| Crystal | Symmetry | System | measured | Functional | Remark | Computed bandgap energy [eV] |
|---|---|---|---|---|---|---|
| K2SiP2 | Ibam | - | - | hybrid DFT (HSE06) | - | 1.98 |
| C4S6 | P21/c | - | - | hybrid DFT (HSE06) | - | 2.37 |
| diamond-cubic Ge | Fd-3m | -0.75% biaxial strain in the (001) plane | - | DFT-PBE | - | 0.00 |
| Rb3ScAs2O6 | P-3m1 | - | - | hybrid DFT (HSE06) | - | 4.37 |
| spinel ZnSc2S4 | - | - | band gap = 2.07 eV (powder, diffuse reflectance) | hybrid DFT (HSE06) | - | 1.59 |
| intermetallic SrNa | Pm-3m | - | - | DFT (LDA) | - | 0.00 |
| Sc5AlN6 (scandium aluminum nitride) | C2/m | +2.25% uniaxial deformation along [100], cell otherwise fixed | - | DFT (LDA) | doubtful: the gap is so narrow that the bands may be crossed or inverted | 0.06 |
| Cs2LiAcBr6 (cesium lithium actinium bromide) | Fm-3m | - | - | DD-RSH-CAM with spin-orbit coupling | - | 7.15 |
| AgAlS2 (silver aluminum sulfide) | P3m1 | +1.5% axial strain in the [0001] direction | unstrained AgAlS2 (I-42d): band gap = 3.19 eV (single crystal, 300 K, thermoreflectance) | DFT-PBEsol | - | 1.63 |
| PbAu2S2 (lead gold sulfide) | P41212 | - | - | hybrid DFT (HSE06) | - | 2.12 |
| TiBe2C2 (titanium beryllium carbide) | I4/mmm | - | - | DFT (r2SCAN) | - | 0.00 |
| SnSi2O6 | C222 | - | - | DFT-PBE | - | 3.51 |
| HgTlSi5As3 | P3m1 | - | - | hybrid DFT (HSE06) | - | 0.00 |
| rock-salt CsCl | Fm-3m | - | CsCl (Pm-3m): band gap = 8.3 eV | HSE06@PBE | - | 6.29 |
| Rb2CaSiO4 | Pmn21 | - | - | DFT-PBEsol | - | 3.53 |
| CsGeF3 | R3m | - | - | DFT (r2SCAN) | - | 4.32 |